DFT results

HSE06 hybrid DFT gives RbNbCl<sub>6</sub> (No. 216) a calculated energy band gap of 3.2 eV.
r2SCAN+rVV10 predicts that CsCu<sub>3</sub>TiS<sub>4</sub> (No. 21) has a formation energy of -1.0 eV atom⁻¹.
r2SCAN meta-GGA gives thortveitite-type dicalcium diarsenate a calculated energy band gap of 4.5 eV.
In experiments on Si (cubic diamond, Fd-3m), the bulk modulus is 98 GPa (298 K). r2SCAN meta-GGA gives elemental silicon-II a bulk modulus of 112 GPa.
r2SCAN meta-GGA gives Sr<sub>3</sub>Fe<sub>3</sub>O<sub>8</sub> (No. 65) a magnetization M of 0.0 Bohr magnetons per atom.
DFT (PBEsol) gives hcp Mg (P63/mmc) a bulk resistivity × MFP, basal plane of 9.836 10⁻¹⁶ Ω m² and a ρλ along the c-axis of 9.298 10⁻¹⁶ Ω m².
r2SCAN meta-GGA gives a Cs<sub>2</sub>NiCuAs<sub>2</sub>(010) slab (No. 26) a work function Φ of 2.1 eV.
DFT (PBEsol) gives Pd3Pt5P (Cmcm) (wavelength: 633, thickness: 10) a minimum ħω_p over polarizations of 2.96 eV, a ratio of the second-largest to the largest principal plasma energy of 0.95, a reflectance R at λ = 633 nm of 69 %, a −Re(ε)/Im(ε) at a wavelength of 633 nm of 0.62, a L* colour parameter of 85 and a CIELAB red–green component of 1.
DFT (PBEsol) predicts that Na<sub>5</sub>CuO<sub>2</sub>Te (No. 123) has a formation energy of -1.1 eV atom⁻¹.
r2SCAN meta-GGA gives Ho<sub>2</sub>MgNi<sub>2</sub> (No. 127) (remark: 4f moments left out) a magnetization M of 0.0 Bohr magnetons per atom.
r2SCAN+rVV10 predicts that LiTiTe2 (P-3m1) (remark: the magnetic order is undecided) has a site magnetic moment (max.) of 0.93 μB, a μ_0M_s of 0.12 T and an energy by which FM order is favored over the best competing order of 2 meV per magnetic atom.
r2SCAN+rVV10 gives ordered NiSe<sub>1.5</sub>S<sub>0.5</sub> (No. 4) a mass per unit volume of 5.99 g cm⁻³, a formation energy with respect to competing phases of 99 meV per atom and an atomisation energy per atom of 3.78 eV atom⁻¹.
rev-vdW-DF2 predicts that ordered Cd<sub>0.25</sub>Zn<sub>0.75</sub>S (No. 215) has a C<sub>44</sub> of 28.08 GPa.
DFT (PBE) gives lithium tetraiodoindate (No. 146) a mass per unit volume of 3.18 g cm⁻³, a formation energy with respect to competing phases of -26 meV per atom and an atomisation energy per atom of 2.31 eV atom⁻¹.
r2SCAN meta-GGA gives GdNi4Sn (F-43m) an average volume per atom of 14 Å³ per atom.
r2SCAN+rVV10 gives ZnMnTe2 (P4/nmm) an average volume per atom of 28 Å³ per atom.
r2SCAN meta-GGA gives LuCoPb (No. 189) a magnetization M of 0.2 Bohr magnetons per atom.
r2SCAN meta-GGA predicts that LaPtGe (I41md) has an average volume per atom of 23 Å³ per atom.
Measurements on Na2S (cubic, Fm-3m) find a formation enthalpy of -372 kJ/mol, or -1.29 eV/atom (298 K). r2SCAN meta-GGA predicts that sodium monosulfide (No. 38) has a formation energy of -1.2 eV atom⁻¹.
DFT (PBE) predicts that ordered In<sub>0.5</sub>Ga<sub>1.5</sub>O<sub>3</sub> (No. 8) (-3% uniaxial strain along [100], other dimensions held) has a directionally averaged hole effective mass (harmonic mean) of 2.857 m_e, an energy relative to the unstrained structure of 6.779 meV per atom and a stress along the uniaxial loading direction (positive for tension) of -5.782 GPa.
r2SCAN meta-GGA predicts that VO(AsO4) (P4/n) has a mass per unit volume of 3.97 g cm⁻³, a formation energy with respect to competing phases of 11 meV per atom and an atomisation energy per atom of 4.96 eV atom⁻¹.
Experiment gives ScSe (Fm-3m) a volume of 20.09 Å³/atom (diffraction). PET-OMAD-S (machine-learned potential) predicts that rock-salt ScSe (Fm-3m) has an average volume per atom of 20 Å³ per atom.
Experiment gives LuB2 (P6/mmm) a volume of 11.26 Å³/atom (diffraction). DFT (PBEsol) gives AlB2-type LuB2 (P6/mmm) an average volume per atom of 11 Å³ per atom.
In experiments on ScVO4 (I41/amd), the optical gap is 3.49 eV (77 K, lowest band of the luminescence excitation spectrum). HSE06 hybrid DFT predicts that scandium orthovanadate (No. 63) has a calculated energy band gap of 4.6 eV.